Within HSE06, MnSbSe4 in P2/m is found to have a calculated bandgap of 0.00 eV.
spinel ZnCo2O4 (temperature: 300) was studied in Boltzmann equation in r2SCAN, where its κ_l,avg (300 K, phonon BTE, r2SCAN) equals 57.73 W m-1 K-1, its κ_lat along the lowest-conductivity axis (T = 300 K, BTE, r²SCAN) equals 57.73 W m-1 K-1, its ratio of κ_L in the most conductive direction to that in the least conductive at 300 K (Boltzmann transport, r²SCAN) equals 1.00, its mean phonon Γ/ω at 300 K (r2SCAN BTE) equals 0.32 % and its fractional contribution of intermode tunnelling to κ_ph at T = 300 K from the phonon Boltzmann equation in r2SCAN equals 1.17 %.
C4H9NO2S in P-1 was studied in GW (G₀W₀@PBEsol), where its calculated minimum direct band gap equals 7.625 eV.
Within PBEsol+DMFT, Pd substituting for Ge in chalcopyrite CdGeAs2 in I-42d (1 in 8) is found to have a largest lasting magnetic moment of any d shell in the paramagnetic regime of 0.058 Bohr magnetons and an instantaneous d-shell moment (maximum over sites) of 0.722 Bohr magnetons.
LaSiP3 in P21/c was studied in HSE06, where its calculated bandgap equals 1.27 eV.
PbHfBr6 in C2/m was studied in r2SCAN+rVV10, where its ΔE_hull equals 31 meV atom⁻¹, its atomization energy per atom equals 3.68 eV/atom, its crystal density equals 5.42 g cm⁻³ and its formation energy per atom including spin-orbit coupling equals -1.307 eV/atom.
ZnInSnSe4 in Imma was studied in r2SCAN+rVV10, where its normalized first moment of the occupied Sn 5s projected density of states about E_F equals -6.78 eV, its electron occupation of the 5p subshell per tin atom equals 1.9, its electron occupation of the 4p subshell per selenium atom equals 4.7 and its normalized first moment of the occupied Se 4p projected density of states about E_F equals -3.50 eV.
Li2BaIrCl8 in P-1 was studied in r2SCAN+rVV10, where its n-type DOS effective mass equals 6.0 m₀, its effective density of states for electrons at T = 300 K equals 3.7e+20 cm⁻³, its CB1–CB2 separation within the CBM spin channel equals 1.90 eV, its hole effective mass m_p* equals 7.3 m₀, its hole DOS mass m_dh equals 10 m₀ and its valence band effective density of states N_v at 300 K equals 7.9e+20 cm⁻³.
Within LDA, Li2HgSnSeTe3 in Cm (+2.4% uniaxial strain parallel to [010]) is found to have an energy relative to the unstrained structure of 1.988 meV atom⁻¹ and a σ (uniaxial, tension positive) of 0.908 GPa.
Ba5Ag2Sn in I4/mcm was studied in r²SCAN, where its nearest-neighbour Ag–Ag distance equals 2.88 angstrom, its closest Ba–Ag contact distance equals 3.53 angstrom and its closest Ba–Sn contact distance equals 3.75 angstrom.
Interstitial As in zinc-blende InAs in F-43m was studied in HSE06, where its charge-state transition level (0/+) referenced to the VBM equals 0.43 eV and its charge-state transition level (0/+) under the CBM equals 0.00 eV.
Within r²SCAN, NiPtZn3 in C2/c is found to have an average volume per atom of 13.1 Å^3/atom.
Cu4Zn2Ge2Se5S3 in P1 was studied in PET-OMat-S (machine-learned potential), where its G_H equals 29.11 GPa, its E_Hill equals 75.76 GPa, its highest phonon frequency at q = 0 for the cell used in the calculation equals 328.3 1/cm, its Hill-averaged Poisson ratio equals 0.301, its longitudinal wave velocity of the polycrystalline aggregate equals 4.520 km s⁻¹ and its shear sound speed (polycrystalline) equals 2.410 km s⁻¹.
RhPdZnSn in I-4m2 was studied in r²SCAN, where its ε_2 at 3 eV excluding the intraband (Drude) term equals 11 and its ε_2 at 5 eV excluding the intraband (Drude) term equals 8.0.
LaCuFeO4(O2) in P1 was studied in r2SCAN+U, where its lattice vibrational free energy at 50 K equals 62 meV atom⁻¹, its lattice vibrational free energy at 100 K equals 60 meV atom⁻¹, its lattice vibrational free energy at 200 K equals 48 meV atom⁻¹, its lattice vibrational free energy at 298 K equals 28 meV atom⁻¹, its lattice vibrational free energy at 600 K equals -69 meV atom⁻¹ and its lattice vibrational free energy at 1000 K equals -254 meV atom⁻¹.
Within r2SCAN + SOC, electrons in YTa3N6 in P21/m (remark: The undoped crystal's own electrons and holes change the coefficient by 10 μV/K or more up to 10¹⁸ per cm³ at 900 K, and the second set's often at heavier doping and lower temperature too. Those values hang on the gap, and on giving electrons and holes the same relaxation time. r2SCAN usually makes a gap too narrow. HSE06 gives these bands a gap of 1.29 eV) is found to have a thermopower S with 1e+18 carriers/cm³ at 600 K of -570 μV K⁻¹, a thermopower S with 1e+19 carriers/cm³ at 600 K of -374 μV K⁻¹, a thermopower S with 1e+20 carriers/cm³ at 600 K of -184 μV K⁻¹ and a thermopower S with 1e+21 carriers/cm³ at 600 K of -37 μV K⁻¹.
Within r²SCAN, MgAu3In in P21/m is found to have a ρ × λ (worst axis) of 20.3 ×10⁻¹⁶ Ω m².
BaSn(AsO4)2 in C2/m was studied in r²SCAN, where its EFG tensor eigenvalue V_zz for Ba equals -14.8 ×10²¹ V/m², its EFG asymmetry parameter η at the Ba site equals 0.02, its Ba NQCC (absolute value) equals 84.6 MHz, its highest Ba NQR frequency equals 42.3 MHz, its EFG tensor eigenvalue V_zz for Sn equals -4.69 ×10²¹ V/m² and its EFG asymmetry parameter η at the Sn site equals 0.11.
Pd2Zn in Pnma was studied in r²SCAN, where its lattice vibrational free energy at 50 K equals 26 meV atom⁻¹, its lattice vibrational free energy at 100 K equals 22 meV atom⁻¹, its lattice vibrational free energy at 200 K equals 1 meV atom⁻¹, its lattice vibrational free energy at 298 K equals -32 meV atom⁻¹, its lattice vibrational free energy at 600 K equals -175 meV atom⁻¹ and its lattice vibrational free energy at 1000 K equals -425 meV atom⁻¹.
HfNbF6 in Fm-3m was studied in PBEsol, where its heat of formation equals -2.91 eV/atom.
Within r2SCAN, intrinsic part, bands filled at 300 K, Hf5Ta7C8 in R3m is found to have a r2SCAN SHC of -1001 ħ/e S/cm and a σ_SH (r2SCAN, spin ∥ spin current) of 172 ħ/e S/cm.
TlInCl2 in P4mm was studied in r2SCAN+rVV10 shifted to the HSE06 gap, where its n(E ⊥ c) at 589 nm equals 2.47 and its refractive index along the c axis at 589 nm equals 2.48.
ilmenite-type MgSiO3 (+0.75% uniaxial strain parallel to [1-100]) was studied in r²SCAN, where its lowest q = 0 optical phonon frequency ν_opt (minus sign if imaginary) equals 288.0 1/cm, its direction-averaged optical dielectric constant equals 3.001 and its n_∞ (orientational average) equals 1.732. In experiments on unstrained MgSiO3 (Pbca), the electronic permittivity is 2.66 (along c, 60 K, polarised infrared reflectance). In experiments on unstrained MgSiO3 (enstatite), the refractive index is 1.65 (approximate average index).
the K(110)/RuSi(110) interface was studied in r2SCAN+rVV10, where its W_sep equals 1.25 J/m², its effective work of adhesion min(W_sep, 2γ_metal) equals 0.26 J/m², its Young contact angle θ_Y equals 0 deg and its interfacial separation equals 2.88 angstrom.